Calculated properties

When H2S (P42) is measured, the volume is 15.50 Å³/atom (diffraction). r2SCAN+rVV10 gives H2S (Pbcm) an atomic volume of 14.0 Å3/atom. r2SCAN meta-GGA gives Hf4IrCu (P4/mmm) an EFG Vzz (Cu) of -3.41 ×10²¹ V/m², an asymmetry parameter of the electric field gradient at Cu of 0.00, a magnitude of e²qQ/h at the Cu site of 18.1 MHz and a frequency of the uppermost Cu NQR line of 9.07 MHz. r2SCAN meta-GGA gives the (11-22) surface plane of Zr5As3O (P63/mcm) a WF of 3.52 eV. r2SCAN+rVV10 predicts that Au4InBi2Sb (I4/mmm) has a nearest-neighbour Au–In distance of 2.82 Å, a nearest-neighbour Au–Bi distance of 2.87 Å and a nearest-neighbour Au–Sb distance of 2.88 Å. r2SCAN+rVV10 gives amorphous Al62Si21B17 oxynitride with 47% N (remark: a learned potential made the glass) an average Born effective charge of Al of 2.77 e, an average Born effective charge of B of 1.98 e, an average Born effective charge of N of -2.23 e, an average Born effective charge of O of -1.95 e and an average Born effective charge of Si of 3.15 e. GGA-PBEsol gives Ag2Sn3 (P63/mmc) a calculated energy gap of 0.00 eV. In the lab, CaSi2 (P-3m1) shows a volume of 22.25 Å³/atom (diffraction). PET-OMat-S (machine-learned potential) predicts that CaSi2 (I41/amd) has an atomic volume of 21.0 Å3/atom. r2SCAN meta-GGA predicts that Se substituting for Zn in ZnGeO3 (Pnma) (1 in 8) has a substitutional energy of 5.26 eV.